Calculated properties

PBEsol+DMFT gives BaMnRhP2 (I-4m2) a Sommerfeld coefficient of 9.305 mJ/(mol K²). PBEsol+DMFT gives Cr3Ge (Fm-3m) (+1% biaxial strain in the (111) plane, other dimensions held) a Sommerfeld coefficient of 16.988 mJ/(mol K²). PBEsol+DMFT gives ScIrCoB2 (I-4m2) a Sommerfeld coefficient of 5.305 mJ/(mol K²). PBEsol+DMFT predicts that TiVO4 (Pmn21) has a Sommerfeld coefficient of 31.572 mJ/(mol K²). PBEsol+DMFT gives the (110) surface of VW3Cr4 (P4/mmm) (4.2 Å film) a Sommerfeld coefficient of 30.936 mJ/(mol K²). PBEsol+DMFT predicts that hexagonal MoP (+3% biaxial strain in the (11-20) plane) has a Sommerfeld coefficient of 2.136 mJ/(mol K²). In the lab, MoP (P-6m2) shows a Sommerfeld coefficient of 2.38 mJ/(mol K²) (from the heat capacity, on a single crystal). PBEsol+DMFT gives Hf3FeIr2 (P4/mmm) a Sommerfeld coefficient of 21.072 mJ/(mol K²). PBEsol+DMFT predicts that NbSbTe (P4/nmm) has a Sommerfeld coefficient of 9.375 mJ/(mol K²). PBEsol+DMFT gives Ta2PdSi2 (Immm) a Sommerfeld coefficient of 3.265 mJ/(mol K²). PBEsol+DMFT gives Ti2NbAl5 (Pmmm) a Sommerfeld coefficient of 8.976 mJ/(mol K²). PBEsol+DMFT gives V2Sn3Se10 (P-3m1) (at 4 GPa) a Sommerfeld coefficient of 74.01 mJ/(mol K²). PBEsol+DMFT predicts that Rh4AuMg3 (P4/mmm) has a Sommerfeld coefficient of 28.456 mJ/(mol K²). PBEsol+DMFT gives Pt2NiZn (I4/mmm) a Sommerfeld coefficient of 24.216 mJ/(mol K²). PBEsol+DMFT gives PtVMoSe6 (Cm) a Sommerfeld coefficient of 7.515 mJ/(mol K²). PBEsol+DMFT gives Sc3Ti2GaCo6 (Immm) a Sommerfeld coefficient of 44.24 mJ/(mol K²). PBEsol+DMFT gives the (100) face of TiPtAuCu (I-4m2) (7.8 Å film) a Sommerfeld coefficient of 7.900 mJ/(mol K²).